Simulation summary

| Compound | Space group | System | lab value | Theory | Remark | Theoretical band gap [eV] |
|---|---|---|---|---|---|---|
| orthorhombic ZnCa2O3 | Cmc2_1 | - | - | GW (G₀W₀@HSE06) | - | 5.11 |
| rhombohedral TiSrO3 | R-3c | - | TiSrO3 (cubic perovskite, Pm-3m): band gap = 3.2 eV | HSEsol | - | 3.43 |
| tetragonal SnCoMn | I4mm | - | - | AM05 | - | 0.00 |
| tetragonal BaNa2SiSe4 | I-42m | - | - | HSE06 | - | 3.17 |
| tetragonal CeHO | P4/nmm | - | - | r2SCAN | - | 0.00 |
| rhombohedral Zn2Li8Ge3 | R-3c | - | - | HSE06 | - | 0.00 |
| orthorhombic PdS2 | - | - | band gap = 0.7 eV | HSE06 | - | 1.75 |
| Mg2AgCl5 | Cmcm | - | - | PBEsol | - | 2.87 |
| cubic InNi5Se8 | F-43m | - | - | HSE06 | - | 0.00 |
| C15H10CsNO4 | P21 | - | - | HSE06 | - | 2.86 |
| orthorhombic AgInO5As | P2_12_12_1 | - | - | r2SCAN+rVV10 | - | 0.63 |
| orthorhombic V2HgO6 | Pbcn | - | - | r2SCAN+D4 | - | 2.36 |
| CsH5P2O6 | C2/c | - | - | HSE06 | - | 8.21 |
| monoclinic Pb2Na2S3 | C2/m | - | - | LC-ωPBE | - | 6.09 |
| trigonal ThLi2As2 | P-3m1 | - | - | r2SCAN | - | 1.41 |
| rhombohedral Sn6AuNi5 | R-3 | -1.5% equibiaxial strain in (0001) | - | HSE06 | - | 0.00 |
| K2BaIrO4 | I-4m2 | +2% biaxial strain in the (001) plane, other dimensions held | - | HSE06 | doubtful: two programs disagree under PBEsol | 2.41 |
| V2CuSn | C2/m | - | - | r2SCAN | - | 0.00 |
| orthorhombic AlK3P2 | Ibam | - | - | DSH | - | 2.05 |
| MnSi(BO3)2 | R-3 | - | - | HSE06 | - | 6.29 |
| hexagonal TaHfB4 | P6/mmm | - | - | HSE06 | - | 0.00 |
| tetragonal NbFr2SCl5 | I4mm | - | - | HSE06 | - | 3.04 |
| monoclinic Au3PSSe3 | Cm | - | - | PBEsol | - | 0.00 |
| CsNpS3 | Pm-3m | - | - | r2SCAN+rVV10 | - | 0.00 |